DFT results

tetragonal magnesium silver gold antimonide Mg2AgAuSb2 in P-4m2 / LDA / atomic volume: 21.8 Å3/atom
tetragonal SnPb2IF5 in P4mm / optB86b-vdW / E_exfol: 24.8 meV/Å²
ε-indium monoselenide, two-dimensional crystal, 1-layer slab / PBE+D3(BJ) / energy of cleavage: 0.30 J m⁻²
trigonal indium gallium aluminum phosphide InGaAlP3 in P3m1 / PBEsol / direction-averaged hole mass mh (harmonic mean): 0.237 m_e
tetragonal zirconium molybdenum carbide ZrMo2C in I4/mmm / r2SCAN / degree of current spin polarization (negative when minority-spin dominated): 0.0 % / smallest principal value of the plasma frequency tensor: 3.98 eV / largest plasma energy ħω_p along any direction: 4.12 eV / resistivity scaling figure of merit ρ0 × λ: 19.8 10⁻¹⁶ Ω m² / ρ × λ (best axis): 19.8 10⁻¹⁶ Ω m² / resistivity × electron MFP, worst axis: 19.8 10⁻¹⁶ Ω m²
orthorhombic Ba4NI4Br in I222 / HSE06 under pressure (with r2SCAN+rVV10's cells and pressures) / dE_g/d ln V of the lowest direct gap (HSE06): 3.57 eV
tetragonal ordered NbZr0.5Ti0.5N2 in P4mm / SevenNet-l3i5 (machine-learned potential) / lowest q = 0 optical phonon frequency ν_opt (minus sign if imaginary): 104.9 cm-1
P-gold monobromide, two-dimensional crystal, 1-layer slab / PBE+D3(BJ) / energy of cleavage: 0.30 J m⁻²
CuAl2-type In2Ag, pressurized to 1 GPa / PBE / atomic volume: 23.3 Å3/atom; vs lab value: In2Ag (I4/mcm) at ambient pressure: volume 22.17 Å³/atom (diffraction)
tetragonal barium disulfide in I4/mcm / r2SCAN / formation energy from the elements: -1.64 eV per atom
orthorhombic strontium manganese technetium oxide Sr2MnTcO5 in Ima2, transition: Néel / r2SCAN+U linear response / Néel temperature in the mean-field approximation (linear response): 901 K / Weiss constant θ from linear-response Jij: -510 K / magnon bandwidth from linear-response theory: 218 meV / magnon velocity from linear response: 25.0 km/s
rhombohedral phosphoryl trifluoride in R3m / PBE / calculated density: 1.62 g/cm^3 / cohesive energy per atom: 4.47 eV per atom; vs lab value: POF3 (phase not stated): density 1.7 g/cm³ (at the melting point)
RbCd4As3 in P4/mmm / r2SCAN+rVV10 / calculated density: 5.96 g/cm^3 / cohesive energy per atom: 2.24 eV per atom
tetragonal thorium ruthenium carbide Th2RuC2 in I4/mmm / r2SCAN / calculated density: 10.70 g/cm^3 / formation energy with respect to competing phases: 101 meV per atom / cohesive energy per atom: 7.03 eV per atom / total density of states (TDOS) at EF: 0.41 per eV per atom
HfSe3 in P21/m / r2SCAN+D3 / calculated density: 7.32 g/cm^3 / formation energy with respect to competing phases: -13 meV per atom
tetragonal gold indium antimonide AuInSb in P4/nmm / PBEsol (remark: without LO-TO splitting) / highest Γ-point phonon frequency: 138 cm-1
monoclinic CuAsP in P21/c / r2SCAN (remark: without LO-TO splitting) / highest Γ-point phonon frequency: 373 cm-1
cubic lanthanum chromium hydride La2CrH6 in Fm-3m / r2SCAN / calculated density: 5.48 g/cm^3 / formation energy with respect to competing phases: 105 meV per atom / cohesive energy per atom: 3.32 eV per atom
AuCu3-type YIn3 in Pm-3m, at 2 GPa / r2SCAN (remark: doubtful) / mean carrier speed at the Fermi energy: 7.328 10⁵ m/s
θ-aluminium oxide(100) surface in C2/m, thickness t = 11.6 Å / LDA / surface electron affinity: 2.56 eV; vs lab value: Al2O3 (phase not stated): surface electron affinity 1 eV
PbH2 in P42/mnm / PBEsol (remark: without LO-TO splitting) / highest Γ-point phonon frequency: 1068 cm-1
monoclinic vanadium telluride V5Te4 in C2/m / r2SCAN / calculated density: 6.29 g/cm^3 / formation energy with respect to competing phases: 27 meV per atom / cohesive energy per atom: 4.14 eV per atom / total density of states (TDOS) at EF: 0.16 per eV per atom
SmAu2Ge2 in P4/nmm / r2SCAN / calculated density: 11.27 g/cm^3 / total density of states (TDOS) at EF: 0.32 per eV per atom
orthorhombic lutetium nickel phosphide LuNiP in Pnma / PBE / formation energy from the elements: -1.13 eV per atom
orthorhombic ordered NiGe0.5Si0.5(110) surface in Pmm2, thickness t = 11.4 Å / PBEsol (remark: doubtful: it includes the strain energy of another functional's geometry) / E_surf: 1.13 J m⁻²
CaCAs2 in R-3m / PBEsol / direction-averaged hole mass mh (harmonic mean): 0.172 m_e / single-crystal elastic constant C11: 30.88 GPa / single-crystal elastic constant C12: 24.67 GPa / single-crystal elastic constant C13: 27.04 GPa / single-crystal elastic constant C33: 61.99 GPa
Mg2PBr in P3m1 / r2SCAN+rVV10 / net spin moment: 0.00 μB/atom
orthorhombic hafnium titanium oxide HfTi2O in Cmmm / r2SCAN / shear modulus G: 107.3 GPa / Young's modulus E: 263 GPa
orthorhombic potassium iron palladium fluoride KFePdF6 in Pnma / r2SCAN linear response, Monte Carlo / AFM transition temperature T_N from linear-response Jij: 603 K
triclinic FeMn2SiO5 in P-1 / r2SCAN+U / atomic volume: 11.0 Å3/atom
Ta2RuAl5 in P4/mmm / MACE-MPA-0 (machine-learned potential) / formation energy from the elements: -0.24 eV per atom
hexagonal AgAc3GeS7 in P63 / HSE06 / calculated band gap: 3.13 eV